First-principles data

alpha-MgH2 (P42/mnm) | DFT-HSE06 | E<sub>f</sub>: -0.22 eV atom⁻¹; vs experiment: formation enthalpy = -75.3 kJ/mol (rutile)
Mo4 Nb3 Ru1 (P4/mmm) | DFT-HSE06 | E<sub>f</sub>: -0.03 eV atom⁻¹
alunite (KAl<sub>3</sub>(SO<sub>4</sub>)<sub>2</sub>(OH)<sub>6</sub>) | PBE0 | E<sub>f</sub>: -1.93 eV atom⁻¹; vs experiment: formation enthalpy = -2.0608 eV/atom (alunite, 298 K)
S5 Se1 Ta1 Zr2 (P3m1) | DFT (LDA) | E<sub>f</sub>: -1.32 eV atom⁻¹
Ba2 Hg1 Sn1 (P4/mmm) | WC (remark: doubtful: it includes the strain energy of another functional's geometry) | E<sub>f</sub>: -0.62 eV atom⁻¹
Ba2 Cu1 (C2/m) | DFT-r2SCAN | E<sub>f</sub>: 0.03 eV atom⁻¹
Ag1 Ba2 Cu1 Sb2 (P-3m1), 2 + 2 superlattice | DFT-HSE06 | E<sub>f</sub>: -0.89 eV atom⁻¹
ordered LuCl<sub>1.5</sub>I<sub>1.5</sub> (P-6) | PET-MAD-S 1.6 (machine-learned potential) | E<sub>f</sub>: -2.05 eV atom⁻¹
Y3Ni3Ga (Cmcm) | DFT-r2SCAN | E<sub>f</sub>: -0.49 eV atom⁻¹
La2 Mg1 Rh1 Sr1 (P4/mmm) | DFT-r2SCAN | E<sub>f</sub>: -0.33 eV atom⁻¹
Bi3 Cu1 Ge1 Se7 (P6<sub>3</sub>) | DFT-r2SCAN | E<sub>f</sub>: -0.34 eV atom⁻¹
Ca1 La1 (P4/nmm) | DFT-r2SCAN | E<sub>f</sub>: 0.01 eV atom⁻¹
AgCuF6 (R-3) | DFT-r2SCAN | E<sub>f</sub>: -1.35 eV atom⁻¹
B2 Mo1 Pd1 (Pnma) | DFT-r2SCAN | E<sub>f</sub>: -0.23 eV atom⁻¹
As2 Ga5 N2 P1 (R3m) | SOGGA (remark: doubtful: it includes the strain energy of another functional's geometry) | E<sub>f</sub>: -0.14 eV atom⁻¹
Hf1 Se6 Sn1 Zr1 (R-3), R-3 order with 100% unlike pairs | r2SCAN+D3(BJ) | E<sub>f</sub>: -1.14 eV atom⁻¹
NH<sub>4</sub>CmP<sub>4</sub>O<sub>12</sub> (C2/c) | DFT-r2SCAN | E<sub>f</sub>: -2.12 eV atom⁻¹
Mg4 Pd1 Rh1 (F-43m) | DFT-r2SCAN | E<sub>f</sub>: -0.47 eV atom⁻¹
Hf3 Mn1 O1 (Pm-3m) | revTPSS | E<sub>f</sub>: -0.98 eV atom⁻¹
Sc0.733Ti0.267N (Fm-3m), random alloy | DFT-r2SCAN | E<sub>f</sub>: -2.11 eV atom⁻¹
C<sub>12</sub>H<sub>10</sub>I<sub>2</sub>ZnN<sub>2</sub>O<sub>4</sub> (P-1) | rVV10 (remark: doubtful: the cell isn't fully relaxed) | E<sub>f</sub>: -0.42 eV atom⁻¹
Hf1 Te3 (P4/nmm) | DFT-PBEsol | E<sub>f</sub>: -0.28 eV atom⁻¹
Ni4 Sn10 Yb5 (P4/mbm) | DFT-r2SCAN | E<sub>f</sub>: -0.53 eV atom⁻¹
Al3 La1 Mn2 (P6/mmm) | DFT-r2SCAN | E<sub>f</sub>: -0.41 eV atom⁻¹
SmHgW2O8 (P-1) | r2SCAN+rVV10 | E<sub>f</sub>: -2.46 eV atom⁻¹
BaLaNpO6 (P-31c) | DFT-r2SCAN | E<sub>f</sub>: -3.14 eV atom⁻¹
Be1 F2 (P6<sub>2</sub>22) | DFT-r2SCAN | E<sub>f</sub>: -3.49 eV atom⁻¹; vs experiment: Be1 F2 (phase not stated): formation enthalpy = -1000 kJ/mol, or -3.5 eV/atom (298 K)
Nb2VC3 (P4/mmm) | DFT-PBEsol | E<sub>f</sub>: -0.54 eV atom⁻¹
La1 Os2 Si2 (I4/mmm) | DFT-r2SCAN | E<sub>f</sub>: -0.76 eV atom⁻¹
Ir1 Ru1 V2 (Immm) | DFT-r2SCAN | E<sub>f</sub>: -0.47 eV atom⁻¹
Fe2 O3 (Pna2<sub>1</sub>) | r2SCAN+U | E<sub>f</sub>: -1.67 eV atom⁻¹; vs experiment: formation enthalpy = -797.9 kJ/mol (acid solution calorimetry)
Nd3Pd5Sn5 (C2/m) | DFT-r2SCAN | E<sub>f</sub>: -0.84 eV atom⁻¹